First-principles data

formula; space group; system; theory; computed band gap [eV]; expt.
C6H16Ga2Cl4N2; P-1, #2; -; HSE06+D3; 6.23; -
Fr2ScInI6; Fm-3m, #225; -; DFT-PBEsol; 1.70; -
CoRu; Pmma, #51; -; DFT (r2SCAN); 0.00; -
IrS2; Pnma; -; hybrid DFT (HSE06); 1.13; optical gap = 0.9 eV (orthorhombic, polycrystal, p-type)
Cu2In3Sn; Cmmm, #65; -; hybrid DFT (HSE06); 0.00; -
rock-salt LiBr; Fm-3m; -; hybrid DFT (HSE06); 6.21; optical gap = 7.2 eV (lowest absorption peak)
RbHgBiBr6; P312, #149; (11-20) surface, 11.0 Å thick film; hybrid DFT (HSE06); 3.87; -
Sr4AgF10; R-3m, #166; -; hybrid DFT (HSE06); 1.93; -
C5H11NNiO7S; P21, #4; -; hybrid DFT (HSE06); 4.95; -
Hf2Zr2NbS10; P3m1; +1% biaxial strain in the (0001) plane, other dimensions held; MGGAC; 0.00; -
NaLaNiCuAs2; P-6m2, #187; 2/2 superlattice; OFR2; 0.00; -
Sc2InGaN4; P3m1, #156; ε = +1.6% along [0001], all other strain components zero; evGW0@r²SCAN; 2.44; -
Mo3Al; Fm-3m; -; HSE03; 0.00; Mo3Al (Pm-3n): band gap = 0 eV (a metal, no gap)
CrMo2CN2; P-6m2; (11-20) surface, 7.0 Å film; hybrid DFT (HSE06); 0.00; -
SrCaIn4O8; F-43m; -; r²SCAN0; 4.45; -
ordered PbSi1.5Ge2.5; R3m, #160; lattice parameters set to Sn2Si3Ge5 values; hybrid DFT (HSE06); 0.00; -